Calculated properties

crystal & space group & case & theory & mean atomic volume [A^3/atom] & expt. \\
\hline
CoCuNiSn$_{2}$ & P3m1, trigonal & (11$\bar{2}$0) in-plane biaxial strain of -1% & HISS & 15.1 & - \\
HgTe & P3221 & - & r²SCAN+D4 & 31.5 & HgTe (F-43m): volume = 33.70 Å³/atom (diffraction) \\